DFT results

Na3Ag3P2 (R-3m); r2SCAN+rVV10; average volume per atom 21.8 Å3/atom
rhombohedral NaSbN₂ (No. 166); r²SCAN; average volume per atom 12.4 Å3/atom
trigonal InGaN₂ (No. 156); LDA; average volume per atom 13.2 Å3/atom
trigonal TiMoC (No. 156); PBE; average volume per atom 12.7 Å3/atom
rhombohedral ZnAl₂O(BO₃)₂ (No. 155); r2SCAN+rVV10; average volume per atom 11.7 Å3/atom
antifluorite Na₂Te, at 3 GPa; LDA; average volume per atom 27.2 Å3/atom [experiment: Na2Te (Fm-3m) at ambient pressure: volume = 32.42 Å³/atom (diffraction)]
rhombohedral GaAlSb₂ (No. 166); PBEsol; average volume per atom 23.1 Å3/atom
monoclinic TiTaAl₂ (No. 12); LDA; average volume per atom 15.6 Å3/atom
CaF2 (Pnma); HSE06; average volume per atom 12.6 Å3/atom [experiment: CaF2 (Fm-3m): volume = 13.58 Å³/atom (diffraction)]
cubic BSb (No. 216); PBE; average volume per atom 18.6 Å3/atom
rhombohedral SrPbSnI₆ (No. 160); rev-vdW-DF2; average volume per atom 42.5 Å3/atom
tetragonal CaAg₁₀P₂ (No. 139); r²SCAN; average volume per atom 17.9 Å3/atom
orthorhombic CuHS (No. 19); HSEsol; average volume per atom 14.9 Å3/atom
hexagonal KGdPt₆B₂ (No. 191); r²SCAN; average volume per atom 19.9 Å3/atom
orthorhombic CsMgScSe₂S (No. 63); r2SCAN+rVV10; average volume per atom 27.5 Å3/atom
HfAl2 (P6/mmm); PW91; average volume per atom 17.8 Å3/atom